Computed values

When Rb2CaCeSe4 [P2/m] is calculated with r²SCAN+rVV10, the volume is 31.3 Å³/atom.
We ran r²SCAN+rVV10 on Sc₂Se₂O₁₀Te [P2₁/c] and found that its volume is 14.4 Å³/atom. When it is measured, the volume is 14.64 Å³/atom (298 K, diffraction).
We ran r²SCAN+U on FeAg₄F₈ [C2/m] and found that its volume is 16.5 Å³/atom.
When Ga₂ZnIr₂Co₂Fe [P-4m2] is calculated with DFT (r2SCAN), the volume is 12.8 Å³/atom.
We ran DFT (r2SCAN) on a random alloy of Pd0.75Rh0.25Te [P63/mmc] and found that its volume is 21.3 Å³/atom.
When Cu₆PtGe [P-6m2] is calculated with DFT-PBEsol, the volume is 12.3 Å³/atom.
We ran MACE-MPA-0 (machine-learned potential) on Ca₂SrBaO₂Se₂ [P3m1] and found that its volume is 26.9 Å³/atom.
When GaFe₄As [P-62m] is calculated with DFT (r2SCAN), the volume is 15.8 Å³/atom.
We ran DFT-PBEsol on SnMg₇ [I4/mmm] and found that its volume is 22.4 Å³/atom.
When La₆GeS₄ [Cmcm] is calculated with r²SCAN+rVV10, the volume is 27.4 Å³/atom.
When AlCr₂HfC₂ [P6₃/mmc] is calculated with DFT (r2SCAN), the volume is 12.3 Å³/atom.
When SnZn₂S₄ [I-4] is calculated with WC, the volume is 21.6 Å³/atom.
When Al₅CoV [P4/mmm] is calculated with DFT (r2SCAN), the volume is 14.8 Å³/atom.
We ran DFT (r2SCAN) on Zn₃MgY [Cmcm] and found that its volume is 19.3 Å³/atom.
When hafnium disulfide [Pbcn] is calculated with DFT-PBEsol, the volume is 21.3 Å³/atom.
When L12 Ag₃Mg is calculated with DFT (r2SCAN), the volume is 17.5 Å³/atom. When it is measured, the volume is 17.34 Å³/atom (diffraction).
When monoclinic Cu₂SiS₃ is calculated with DFT (r2SCAN), the volume is 17.4 Å³/atom.
We ran DFT (r2SCAN) on CrPtLaO₆ [P-31c] and found that its volume is 13.0 Å³/atom.
When PbPtF₆ [R-3] is calculated with r²SCAN0, the volume is 16.0 Å³/atom.
When Al₂CdSeTe₃ [P1] (+1.5% strain applied along the [010] axis) is calculated with DFT (r2SCAN), the volume is 31.5 Å³/atom.
When Cs2GeP2 [Ibam] is calculated with r²SCAN+rVV10, the volume is 33.6 Å³/atom.
When Bi₂Ag₄O₅ [Pnna] is calculated with DFT (r2SCAN), the volume is 16.5 Å³/atom. Measurements on it find a volume of 16.22 Å³/atom (diffraction).
When ZnKSbS₃ [P2₁/m] is calculated with r²SCAN+rVV10, the volume is 26.4 Å³/atom.
We ran PBE0 on zinc blende boron phosphide (+2% strain applied along the [110] axis) and found that its volume is 11.7 Å³/atom. Experiment gives unstrained BP (F-43m) a volume of 11.68 Å³/atom (diffraction).
When Sr6SSe3Te2 [C2/m] is calculated with hybrid DFT (HSE06), the volume is 32.5 Å³/atom.
We ran DFT (r2SCAN) on SrLa2RhO6 [P21/c] and found that its volume is 14.5 Å³/atom.
We ran r²SCAN+rVV10 on CdHgTe₂ [I-42d] and found that its volume is 34.7 Å³/atom.
When TaV₂WC₄ [Pmm2] is calculated with DFT (r2SCAN), the volume is 9.9 Å³/atom.
We ran DFT-PBEsol on Pd7Sn [Fm-3m] and found that its volume is 15.1 Å³/atom.
We ran DFT-PBEsol on ZnMgSe₂ [P-4m2] (4/4 SL) and found that its volume is 24.2 Å³/atom.
We ran DFT (r2SCAN) on Sc3NbN4 [Cmmm] and found that its volume is 11.1 Å³/atom.
We ran r²SCAN+rVV10 on NaHgBrF2 [P21/m] and found that its volume is 19.3 Å³/atom.